hexagonal Se2 Ta1 Tl1 in P-6m2, no. 187 by r2SCAN -> density 9.52 g/cm³, cohesive energy 4.53 eV/atom, states at Fermi level 0.519 per eV per atom
Ca2Fe3NiAs4 in Ibam by r2SCAN -> density 5.56 g/cm³, energy above competing phases 11 meV/atom, cohesive energy 4.04 eV/atom, states at Fermi level 0.21 per eV per atom
monoclinic Ca3 N7 P3 in P2/c, no. 13 by r2SCAN -> density 3.22 g/cm³, energy above competing phases 16 meV/atom, cohesive energy 5.00 eV/atom
tetragonal Co2 H6 Li1 Mg1 in P4/mmm, no. 123 by r2SCAN -> density 3.73 g/cm³, energy above competing phases 87 meV/atom, cohesive energy 2.89 eV/atom, states at Fermi level 0.09 per eV per atom
monoclinic Ca5 P8 in C2/m, no. 12 by r²SCAN+rVV10 -> density 2.57 g/cm³, energy above competing phases -41 meV/atom, cohesive energy 4.12 eV/atom
orthorhombic LiGaSe2 by r2SCAN -> density 4.16 g/cm³, energy above competing phases -81 meV/atom, cohesive energy 3.42 eV/atom [expt.: density 4.24 g/cm³ (single crystal, calculated from X-ray cell)]
GaAl(PO4)2 in C2 by r2SCAN -> density 2.78 g/cm³, energy above competing phases 8 meV/atom, cohesive energy 5.57 eV/atom
tetragonal Al1 P1 S4 in P-42c, no. 112 by r²SCAN+rVV10 -> density 2.14 g/cm³, energy above competing phases -16 meV/atom, cohesive energy 3.95 eV/atom
orthorhombic Cu4 Pt1 Zn2 in Immm, no. 71 by PBEsol -> density 11.06 g/cm³, states at Fermi level 0.28 per eV per atom
Mg3PdZn3Al2 in P-62m by r2SCAN -> density 4.73 g/cm³, energy above competing phases 158 meV/atom, cohesive energy 2.49 eV/atom, states at Fermi level 0.32 per eV per atom
orthorhombic K2 Ni1 Pt2 Te4 in Fmmm, no. 69 by r²SCAN+rVV10 -> density 6.55 g/cm³, energy above competing phases 78 meV/atom, cohesive energy 3.81 eV/atom
fcc Li by PBEsol -> density 0.571 g/cm³, mean distance to the nearest neighbour 3.056 Å, lattice constant a 4.321 Å, mean distance from the Li site to its 12 nearest neighbours 3.056 Å [expt.: density 0.5445 g/cm³ (ccp, 78 K), a = 4.404 Å (compiled diffraction value)]
triclinic I6 Nb1 Zr2 in P-1, no. 2 by r²SCAN+D4 -> density 5.56 g/cm³, energy above competing phases 146 meV/atom
MnTh2N3 in Immm by r2SCAN -> density 10.76 g/cm³, cohesive energy 6.48 eV/atom, states at Fermi level 0.25 per eV per atom [expt.: density 10.796 g/cm³ (from lattice constants)]
cubic C1 Hf2 N1 in Fd-3m, no. 227 by r2SCAN -> density 13.19 g/cm³, energy above competing phases -5 meV/atom, cohesive energy 7.84 eV/atom, states at Fermi level 0.22 per eV per atom
rhombohedral H2 Hg1 Zr1 in R-3m, no. 166 by r2SCAN -> density 9.59 g/cm³, cohesive energy 3.06 eV/atom, states at Fermi level 0.31 per eV per atom
NaPt3Pb2 in P63/mmc by r²SCAN+rVV10 -> density 12.98 g/cm³, energy above competing phases 112 meV/atom, cohesive energy 4.48 eV/atom, states at Fermi level 0.40 per eV per atom
monoclinic B1 K1 S2 in C2/c, no. 15 by r²SCAN+rVV10 -> density 2.20 g/cm³, energy above competing phases 53 meV/atom, cohesive energy 4.31 eV/atom
tetragonal La1 O1 P1 Tc1 in P4/nmm, no. 129 by r2SCAN -> density 6.63 g/cm³, energy above competing phases -47 meV/atom, cohesive energy 6.22 eV/atom, states at Fermi level 0.48 per eV per atom
CsV4Sb12 in Im-3, no spin by r2SCAN -> density 6.72 g/cm³, cohesive energy 2.86 eV/atom, states at Fermi level 1.392 per eV per atom
orthorhombic P2 Pd1 in Pnma, no. 62 by r2SCAN -> density 5.48 g/cm³, energy above competing phases 67 meV/atom, cohesive energy 4.05 eV/atom, states at Fermi level 0.17 per eV per atom [expt.: P2 Pd1 (monoclinic, C2/c): density 5.631 g/cm³ (single crystal, X-ray density, single-crystal X-ray diffraction)]
cubic Ag1 Zn2 in Fd-3m, no. 227 by r2SCAN -> density 8.82 g/cm³, energy above competing phases -6 meV/atom, states at Fermi level 0.19 per eV per atom
tetragonal B2 Co5 Fe3 in P4/mbm, no. 127 by r2SCAN -> density 8.04 g/cm³, energy above competing phases 65 meV/atom, cohesive energy 5.18 eV/atom, states at Fermi level 0.33 per eV per atom
triclinic Cu1 Mo3 Se4 in P-1, no. 2 by r²SCAN+rVV10 -> density 7.20 g/cm³, energy above competing phases 61 meV/atom, cohesive energy 4.62 eV/atom, states at Fermi level 0.58 per eV per atom
γ′-TiCo3 by r2SCAN -> density 8.08 g/cm³, cohesive energy 4.88 eV/atom, states at Fermi level 0.85 per eV per atom
KLaVO4 in P4/nmm by r²SCAN+rVV10 -> density 5.09 g/cm³, energy above competing phases 21 meV/atom, cohesive energy 6.10 eV/atom
ScVAl4 in F-43m, no spin by r2SCAN -> density 3.48 g/cm³, cohesive energy 4.13 eV/atom, states at Fermi level 0.08 per eV per atom
monoclinic F6 K2 Mg1 Pd1 in C2/m, no. 12 by rev-vdW-DF2 -> density 3.51 g/cm³, energy above competing phases 64 meV/atom
Sb4Si3S12 in R3 by r2SCAN -> density 2.27 g/cm³, cohesive energy 3.56 eV/atom
Tl3Fe2Cl9 in P-3m1 by r²SCAN+U+rVV10 -> density 5.04 g/cm³, energy above competing phases -9 meV/atom
monoclinic As1 Bi1 O3 in P2_1/m, no. 11 by r2SCAN -> density 7.59 g/cm³, energy above competing phases 44 meV/atom, cohesive energy 4.03 eV/atom
SnS in P63mc by optB86b-vdW -> density 4.78 g/cm³, energy above competing phases 94 meV/atom, states at Fermi level 0.08 per eV per atom [expt.: SnS (orthorhombic, Pnma): density 5.08 g/cm³]